DFT results

Compound	Symmetry	expt.	Method	Result
triclinic CuZnP2O7	No. 2	-	r2SCAN+U	largest spin moment within a sphere 0.75 μB
åkermanite-type Ba2CoGe2O7	-	ordered moment = 2.81 μB (for Co, extrapolated to 0 K, by neutron diffraction, on a single crystal)	r2SCAN+U	largest spin moment within a sphere 2.52 μB; mean spin splitting in the top 1 eV of filled states 0.000 eV; mean spin splitting in the bottom 1 eV of empty states 0.001 eV; best other order less best altermagnet 0.1 meV per magnetic atom
monoclinic In3CrZr3S8	No. 11	-	r2SCAN	largest spin moment within a sphere 2.73 μB
triclinic Gd6FeCl10	No. 2	-	r2SCAN+rVV10	largest spin moment within a sphere 7.09 μB
monoclinic La3CoSi3	No. 12	-	r2SCAN	largest spin moment within a sphere 1.32 μB
cubic TiFeRhSn	No. 216	-	r2SCAN	largest spin moment within a sphere 2.20 μB
monoclinic K2Cu2PaS4	No. 12	-	r2SCAN	largest spin moment within a sphere 0.72 μB
tetragonal Ce2Pd2Cd	No. 127	-	r2SCAN	largest spin moment within a sphere 0.95 μB; best other order less best altermagnet -61 meV per magnetic atom